Simulation summary

monoclinic CdTe₂O₅ (space group C2/c) was studied in SevenNet-l3i5+D3(BJ) (machine-learned potential), where its cell volume per atom equals 16.0 A^3/atom. P-type transport in trigonal PtP₂O₆F₂ (space group P3̄) was studied in HSE06+SOC (remark: The holes are so heavy that they may hop rather than move in bands, which the calculation assumes), where its maximum S²σ/τ at room temperature equals 9.9 ×10¹⁰ W/(m K² s), its maximum S²σ/τ at 600 K equals 11 ×10¹⁰ W/(m K² s) and its maximum S²σ/τ at 900 K equals 11 ×10¹⁰ W/(m K² s). the (112̄0) trigonal VNbSrO₆ surface (space group P3) (outermost layer O, subsurface O and O, from the bulk band edges) was studied in HSE06, where its surface EA equals 4.38 eV. ML WSSe (Se side down) supported on Fe(100) was studied in r²SCAN+rVV10, where its unrelaxed W_sep equals 0.949 J m-2, its interlayer spacing at the contact equals 2.51 Å, its work function Φ of the contact equals 3.84 eV and its vacuum-level shift ΔE_vac upon sheet adsorption equals 0.815 eV. orthorhombic Cd₂SiAs₄ (space group Pnma) was studied in r2SCAN, where its temperature coefficient of the valence band edge at room temperature (fixed lattice) equals 0.05 meV/K, its zero-point shift ΔE_VBM without lattice expansion equals 9 meV and its valence band edge shift at room temperature (fixed lattice) equals 20 meV. Within LDA, tetragonal NbNaCs₂OCl₅ (space group I4mm) is found to have a calculated band gap Eg of 0.00 eV. the (100) α-AlO₂H surface was studied in r2SCAN, where its surface energy per unit area equals 0.74 J m-2. Experiment gives AlO2H (boehmite, Cmcm) a mean surface energy of 0.5 J/m² (surface enthalpy). Within r²SCAN, harmonic, rhombohedral HfScN₂ (space group R3̄m) is found to have a min ω_opt(Γ) (r2SCAN, < 0 if imaginary) of 183 1/cm, a r2SCAN frequency of the highest-lying Γ phonon before the LO-TO correction of 593 1/cm, an ω_min at cell-doubling q-points (r2SCAN, negative if imaginary) of 91 1/cm, a frequency of the most unstable phonon mode from r2SCAN (negative, or 0 if all modes are stable) of 0 1/cm, a maximum phonon frequency (r2SCAN) of 593 1/cm and an average phonon frequency ⟨ω⟩ calculated with r2SCAN of 356 1/cm. Li3AmAs2 (space group P-3m1) was studied in HSE06, where its calculated band gap Eg equals 0.00 eV. Mg7S5SeTe (space group R3m) was studied in r2SCAN, where its CBM effective mass equals 0.27 m_e. Within r2SCAN, V3WMo (space group C2/m) is found to have a V 3d PDOS at EF (states/eV/V atom) of 1.08, a W 5d PDOS at EF (states/eV/W atom) of 0.58 and a Mo 4d PDOS at EF (states/eV/Mo atom) of 0.57. rock salt CuO was studied in PBEsol, where its cell volume per atom equals 9.1 A^3/atom. Measurements on CuO (C2/c) find a volume of 9.85 Å³/atom (diffraction). hexagonal GaZnCa (space group P6₃/mmc) (at 0.5 GPa) was studied in PBEsol, where its softest optical mode frequency at q = 0 (negative if unstable) equals 38.08 1/cm. a monoclinic NbAs₂(101̄)/orthorhombic Ca₃VN₃(001) stack, fit 2 was studied in r²SCAN+rVV10, where its d_min (film–substrate) equals 2.48 Å and its interface dipole equals 2.29 eV. Within r2SCAN, PrZnSn (space group P63/mmc) is found to have an interband ε2 averaged over 800–2500 nm of 22. A (010) slab of InPt₅ (≈12-Å-thick layer) was studied in mTASK, where its calculated band gap Eg equals 0.00 eV. P-type transport in rhombohedral Sb₂TeSe₂ (space group R3̄m) was studied in HSE06+SOC, where its maximum S²σ/τ at room temperature equals 25 ×10¹⁰ W/(m K² s), its maximum S²σ/τ at 600 K equals 50 ×10¹⁰ W/(m K² s) and its maximum S²σ/τ at 900 K equals 74 ×10¹⁰ W/(m K² s). Within r²SCAN with hybrid band edges, the GaAs/amorphous AlN₀.₂₇O₁.₀₉ interface (remark: a learned potential made the glass; this method failed its lab check) is found to have a conduction band discontinuity ΔEc (positive if higher in AlN0.27O1.09) of 1.871 eV and a valence band discontinuity ΔEv (positive if higher in GaAs) of 2.823 eV. Within SOGGA, the (100) tetragonal NiSr₂H₅ surface (space group I4mm) (thickness t = 10.3 Å) is found to have a calculated band gap Eg of 0.00 eV. Within HSE06, C12H20Ca2CuN6O22 (space group P-1) is found to have a calculated minimum vertical gap between the valence and conduction bands of 3.97 eV. orthorhombic ZnCs₂I₄ (space group Pnma) was studied in r²SCAN and r²SCAN+rVV10, where its ωLO,max equals 194 1/cm. Na2MgAlF7 (space group Imma) was studied in r2SCAN, where its average net Bader charge per Na atom equals 0.92 e, its average net Bader charge per Mg atom equals 1.79 e, its average net Bader charge per Al atom equals 2.64 e and its average net Bader charge per F atom equals -0.90 e. NbHf2SiC4 (space group P3m1) was studied in HISS (remark: without LO-TO splitting), where its highest Γ-point phonon frequency equals 742 1/cm. Cu as an interstitial at the interface of C49-TiSi2(021) on Si(110) (1.19×10¹⁴ per cm²) was studied in HSE06 (remark: another sort of site lies lower; the contact is strongly strained; an idealized interface; the same calculation in r2SCAN failed its lab check), where its segregation energy from bulk Si equals -2.04 eV, its E_interface − E_bulk(C49-TiSi₂) of the dopant equals -1.80 eV and its redistribution energy of the dopant from bulk Si into bulk C49-TiSi₂ equals -0.24 eV.